Task: estimate the GGA-PBEsol result for Zn<sub>Cu</sub> (site 1 of 2) in famatinite-type Cu<sub>3</sub>AsSe<sub>4</sub> (substitution level 1/12).
Answer: lattice constant a 5.563 Å, cell parameter along the c axis 11.02 Å, mean dopant–neighbour distance over the 4 closest atoms 2.441 Å and change in average atomic volume 1.216 %

Task: estimate the r2SCAN+U result for Ba<sub>2</sub>CeTaO<sub>6</sub> (C2/m, no. 12).
Answer: density 7.19 g/cm³ and formation energy ΔE<sub>cp</sub> relative to the most competing phases -46 meV atom⁻¹

Q: What does GGA-PBE give for Na<sub>2</sub>Hg<sub>2</sub>MnS<sub>4</sub> (P4<sub>2</sub>/n, no. 86)?
A: The mean atomic volume is 29.7 Å^3/atom.

Q: What does r²SCAN give for Ti<sub>2</sub>Co<sub>5</sub>Be<sub>3</sub> (R-3m, no. 166)?
A: The magnetic moment per atom is 0.00 Bohr magnetons per atom.

Task: estimate the r2SCAN+rVV10 result for NaGeCl<sub>3</sub> (R3c, no. 161).
Answer: electron large-polaron effective mass 1.434 m_e, hole large-polaron effective mass 0.932 m_e, electron Fröhlich coupling constant α 3.52, Fröhlich polaron binding energy for electrons 106.3 meV, Fröhlich hole–LO-phonon coupling constant α 3.01 and large-polaron binding energy E<sub>p</sub> (holes) 90.4 meV

Task: estimate the r2SCAN+rVV10 result for Ag<sub>2</sub>VO<sub>4</sub> (I-42m, no. 121).
Answer: minimum ħω_p over polarizations 1.80 eV, total solar absorptance of a smooth, flat surface 77 %, plasmonic quality factor −ε<sub>1</sub>/ε<sub>2</sub> at 633 nm 0.00, optical reflectance for 633 nm light 15 % and polarization-dependent reflectance difference (633 nm) 7 points

Q: What does r2SCAN+rVV10 give for Cs<sub>2</sub>CuVS<sub>4</sub> (Imm2, no. 44)?
A: The E<sub>form</sub> is -1.25 eV atom⁻¹.

Q: What does r²SCAN give for SbSeI (P3m1, no. 156)?
A: The calculated VBM–CBM gap is 1.41 eV.
When SbSeI (Pnma) is measured, the band gap is 1.7 eV (powder, diffuse reflectance).

Q: What does r²SCAN give for Ti<sub>2</sub>SbS (P6<sub>3</sub>/mmc, no. 194)?
A: The r2SCAN electron-phonon resistivity at room temperature in the lowest-resistivity direction is 32.19 μΩ cm, the ratio of the largest to the smallest principal resistivity calculated with r2SCAN is 1.02, the ρ<sub>ph</sub>(77 K) from Ziman's formula with r2SCAN is 3.81 μΩ cm, the temperature coefficient of resistivity (TCR) due to electron-phonon scattering at room temperature, calculated with r2SCAN is 0.38 % per K, the electron momentum relaxation time at room temperature (Drude model) is 11.1 fs and the ħω_p (r²SCAN) is 3.68 eV.

Q: What does PBEsol+DMFT at 600 K with a fixed double counting, paramagnetic give for GdFeSi (P4/nmm, no. 129) (double counting: fixed, kelvin: 600)?
A: The band gap of the paramagnetic state from DMFT is 0.0 eV, the m*/m<sub>band</sub> (DMFT) is 2.4, the γ per formula unit (DMFT) is 21.7 mJ/(mol K²), the long-lived local magnetic moment (DMFT) is 1.2 μ_B and the equal-time local moment from DMFT is 2.09 μ_B.

Q: What does r²SCAN give for Mg<sub>3</sub>SbN (P6<sub>3</sub>/mmc, no. 194)?
A: The E<sub>form</sub> is -0.60 eV atom⁻¹.

Task: estimate the GGA-PBEsol result for calcite-type ZnCO<sub>3</sub>.
Answer: lattice constant a 4.659 Å, cell parameter along the c axis 14.89 Å, density 4.462 g/cm³, average nearest-neighbour interatomic distance 1.453 Å, minimum first-shell distance around Zn 2.104 Å and d<sub>max</sub> from Zn to its first coordination shell 2.104 Å
In experiments on ZnCO3 (R-3c), a = 4.66, c = 14.99 Å (smithsonite) and the density is 4.4 g/cm³ (298 K).